First-principles data

DFT-HSE06 predicts that LaRh₂Bi₂ in No. 11 has a calculated VBM–CBM gap of 0.00 eV.
r2SCAN+U gives Cu₃V₄O₁₂ in No. 8 a calculated VBM–CBM gap of 0.00 eV.
DFT-HSE06 gives BaAg₂SnS₄ in No. 23 a calculated VBM–CBM gap of 1.43 eV. Experimentally, it has a band gap of 1.77 eV (powder, UV-Vis-NIR diffuse reflectance).
DFT-r2SCAN predicts that Sc3HfC2 in P-3m1 has a calculated VBM–CBM gap of 0.00 eV.
DFT-r2SCAN gives the (11-20) surface of MgYAlGe2 in P3m1 (6.4 Å film) (remark: doubtful: the gap is so narrow that the bands may be crossed or inverted) a calculated VBM–CBM gap of 0.03 eV.
DFT-HSE06 predicts that zinc oxide (ZnO) in No. 156 has a calculated VBM–CBM gap of 2.48 eV. When ZnO (P63mc) is measured, the band gap is 3.4 eV (0 K).
r2SCAN0+SOC predicts that Ba₂ZrTiO₆ in No. 225 has a calculated VBM–CBM gap of 4.93 eV. As measured, Ba2ZrTiO6 (alloy, Pm-3m) has a band gap of 3.3 eV (diffuse reflectance).
DFT-HSE06 predicts that BaCaMn₄Bi₄ in No. 6 (remark: not the ground state; doubtful: it relaxed to a cell whose proportions differ from the given one's by over 8%) has a calculated VBM–CBM gap of 0.00 eV.
r2SCAN+U+rVV10 gives Cs₂AgVBr₆ in No. 225 a calculated VBM–CBM gap of 1.48 eV.
DFT-r2SCAN gives the (110) surface of ScPt2In in P4/mmm (12.1 Å film) a calculated VBM–CBM gap of 0.00 eV.
DFT-HSE06 gives Hg₃Cl₂ in No. 43 a calculated VBM–CBM gap of 2.23 eV.
DFT-HSE06 predicts that Ag₆TeS₂ in No. 12 has a calculated VBM–CBM gap of 0.47 eV.